First ionization potential
- gold: 890 kJ/mol
- mercury: 1007 kJ/mol
- thallium: 589 kJ/mol
- lead: 716 kJ/mol
- bismuth: 703 kJ/mol
- polonium: 812 kJ/mol